Compound	Symmetry	System	Functional	Remark	Result	experimental value
Pd7BiP2	I4/mmm, tetragonal	-	r2SCAN	metallic, and in good metals electrons carry most of the heat	bulk over shear modulus 5.31; longitudinal sound speed 4.27 km/s; transverse sound speed 1.66 km/s; mean sound speed 1.88 km/s; Debye temperature 221 K; minimum lattice thermal conductivity 0.66 W/(m K)	-
Pm-3m ThTe(110) on F-43m AlP(110)	-	-	r²SCAN+rVV10	-	shortest distance across 2.79 Å; interface dipole -1.53 eV	-
Re6Se7I4	R3c, rhombohedral	F dopant on an I site, site 18b at 0.07 0.4 0.95, in equilibrium with the phases into which the crystal would decompose	r²SCAN+rVV10 with HSE06 band edges	-	formation energy with Fermi level at valence band top (charge 0) 0.68 eV; formation energy with Fermi level at valence band top (charge -1) 2.85 eV; formation energy with Fermi level at valence band top (charge -2) 5.91 eV	-
La2GeO4Se	Pbcm	-	r2SCAN	-	energy above hull 0.0 meV/atom; cohesive energy 6.07 eV/atom; density 6.06 g/cm³	-
CoPd	P3m1, trigonal	-	HISS	doubtful: the cells may be in different spin or electronic states, so their differences needn't come from the stated change	density of states within about 0.4 eV of the Fermi level 0.340 states/eV per atom; spin polarisation near the Fermi level -36.74 %; largest spin moment on one atom 2.384 μB	Co0.5Pd0.5 (alloy, Fm-3m): ordered moment = 1.97 μB (for Co, magnetic diffuse neutron scattering)
MgZnAl3	P2_1/m, monoclinic	-	r2SCAN	-	width of hyperbolic range 0.00 eV; mean interband ε2 from 800 to 2500 nm 93	-
Sr2Rh4PdSn3	P-4m2, tetragonal	-	r2SCAN	-	states at the Fermi level per eV per atom of its element (Sr 4d) 0.26; states at the Fermi level per eV per atom of its element (Rh 4d) 0.41; states at the Fermi level per eV per atom of its element (Pd 4d) 0.47; states at the Fermi level per eV per atom of its element (Sn 5s) 0.041; states at the Fermi level per eV per atom of its element (Sn 5p) 0.30	-
ZrMn6Si6	P6/mmm	-	r2SCAN	-	states at the Fermi level per eV per atom of its element (Zr 4d) 0.37; states at the Fermi level per eV per atom of its element (Mn 3d) 0.31; states at the Fermi level per eV per atom of its element (Si 3p) 0.082	-